Computed values

## trigonal Ra3EuTa2O9 (P-3m1)
r2SCAN meta-GGA results
calculated energy band gap: 0.0 eV

## rock-salt TiC (Fm-3m), -0.75% uniaxial strain along [001]
DFT-LDA results
lowest zone-center optical phonon frequency (negative if imaginary): 550.6 cm^-1

## monoclinic CrTiF8 (P21)
r2SCAN+U+rVV10 results
formation enthalpy: -3.1 eV per atom

## rhombohedral Li2TaNbO6 (R3), V_O defect, site 9b at 0.05 0.34 0.78
DD-RSH-CAM results
remark: further charges may be stable
zero-phonon line (ZPL) for hole capture at q = +1: 5.07 eV
dFC (hole capture, initial charge state +1): 1.12 eV
mean phonon energy ħω for hole capture at q = +1: 64 meV
HR factor S, lower limit (h⁺ capture, charge state +1): 17.4
classical hole capture barrier (q = +1): 3.50 eV
emission maximum assuming radiative hole capture by a center of charge +1: 3.96 eV

## Sr7Al13 (P-3m1)
r2SCAN meta-GGA results
wavelength of the reflectance dip: 610 nm
dip reflectivity R_dip: 53 %

## tetragonal CrH2 (I4/mmm)
r2SCAN meta-GGA results
remark: metallic, and in good metals electrons carry most of the heat
Pugh ratio (K/G): 1.60
longitudinal acoustic velocity: 6.42 km/s
speed of sound (transverse waves): 3.75 km/s
average elastic wave velocity vm: 4.16 km/s
Debye temperature (ΘD): 656 K
minimum lattice thermal conductivity: 2.2 W/(m K)

## trigonal Ni2AgAl3 (P3m1)
mBEEF results
near-Fermi-level density of states (DOS, window half-width ≈ 0.2 eV): 0.404 states/eV per atom

## trigonal RbInW2O8 (P-3m1)
r2SCAN meta-GGA results
atomic volume: 19 Å3/atom
measured: volume = 18.70 Å³/atom (diffraction)

## Cs2SeI6 (Fm-3m)
optB88-vdW results
remark: doubtful
direction-averaged hole mass mh (harmonic mean): 0.842 m_0

## HfC on InP(001)
r2SCAN meta-GGA results
interface energy E_int: 0.664 J m-2

## rhombohedral Zn2GeO4
r2SCAN+rVV10 results
bulk modulus B: 123 GPa
measured: bulk modulus = 117.8 GPa (powder, 295 K, synchrotron X-ray diffraction in a diamond anvil cell)

## tetragonal VRhPt2 (P4/mmm)
r2SCAN meta-GGA results
logarithmic derivative of the magnetic moment with respect to volume: 3.11
bulk modulus (K): 254 GPa

## hexagonal YHCl2 (P63/mmc)
HSE06+D3(BJ) results
formation enthalpy: -2.1 eV per atom

## cubic MgBe3Se4 (P-43m)
r2SCAN meta-GGA results
atomic volume: 19 Å3/atom

## orthorhombic Sr2CoO4 (Cmce)
r2SCAN+U results
energy above the ground-state hull: 0.0 meV/atom
theoretical density: 5.39 g cm⁻³

## orthorhombic ZnRhSnS4 (Imma)
r2SCAN meta-GGA results
bulk modulus B: 84 GPa

## trigonal TaMo3Fe8 (P3m1)
r2SCAN meta-GGA results
Ta 5d projected DOS at the Fermi level (states/eV per Ta atom): 0.58
Mo 4d projected DOS at the Fermi level (states/eV per Mo atom): 0.69
Fe 3d projected DOS at the Fermi level (states/eV per Fe atom): 0.46

## orthorhombic UVC2 (Pnma)
r2SCAN meta-GGA results
V–C nearest-neighbor distance: 2.06 Å
U–C nearest-neighbor distance: 2.38 Å

## Cr2TeO6 (P42/mnm), (001) surface, ending in CrO2 over TeO2, from the bulk band edges
HSE06 hybrid DFT results
E_vac − E_VBM: 6.3 eV

## orthorhombic Nb2CoB2 (Immm)
r2SCAN meta-GGA results
bulk modulus B: 260 GPa

## cubic La2Sn2O7 (Fd-3m)
PBE0 results
calculated energy band gap: 5.2 eV
measured: band gap = 4.5 eV (pyrochlore)

## BaSrCuGe2Si (Fmmm)
r2SCAN meta-GGA results
DOS at EF: 0.15 per eV per atom

## tetragonal LaPtGe3 (I4mm)
r2SCAN meta-GGA results
Bader volume averaged over La sites: 22.0 Å³
Bader volume averaged over Pt sites: 23.6 Å³
Bader volume averaged over Ge sites: 18.6 Å³

## orthorhombic NiSnSb (Pmn21)
r2SCAN meta-GGA results
bulk modulus B: 88 GPa